First-principles data

Within GGA-PBEsol, SrGaSi (Pmmm, #47) is found to have an incompressibility of 58 GPa. KGeON (Pca2_1, #29) was studied in r²SCAN, where its incompressibility equals 82 GPa. Within r²SCAN, La4Mg5Ge6 (Cmc2_1, #36) is found to have an incompressibility of 61 GPa. Within r2SCAN+rVV10, CaMgMo6S8 (P-1, #2) is found to have an incompressibility of 77 GPa. Rb2CdBr4 (I4/mmm, #139) was studied in HSE, where its incompressibility equals 16 GPa. Within r2SCAN+rVV10, BiS2 (bismuth disulfide) (P2_1, #4) is found to have an incompressibility of 39 GPa. Experimentally, BiS2 (monoclinic high-pressure phase, C2/m) has a bulk modulus of 35.5 GPa (powder XRD in diamond anvil cell). RbBi(SeO4)2 (P-3, #147) was studied in r²SCAN, where its incompressibility equals 16 GPa. Within r2SCAN+U, Fe2Al4O9 (P-3c1, #165) is found to have an incompressibility of 242 GPa. Pr2Re3B6 (C2/c) was studied in r²SCAN, where its incompressibility equals 222 GPa. Within optB88-vdW, BaLu2Se3 (P-3m1) is found to have an incompressibility of 65 GPa. ordered Mg0.125Zn0.875S0.125Se0.875 (P3m1, #156) was studied in PET-OMAD-S (machine-learned potential), where its incompressibility equals 62 GPa. Within r2SCAN+rVV10, Y3GaSe6 (Cmc2_1, #36) is found to have an incompressibility of 60 GPa. HfRh4Zn2Si (P4/mmm, #123) was studied in GGA-PBEsol, where its incompressibility equals 219 GPa. CaCu2O3 (Cmmm, #65) was studied in r²SCAN, where its incompressibility equals 121 GPa. SrCd2Ag3 (P6/mmm) was studied in MACE-MPA-0 (machine-learned potential), where its incompressibility equals 47 GPa. Within rVV10, ordered TiS0.5SeTe0.5 (P3m1, #156) is found to have an incompressibility of 36 GPa.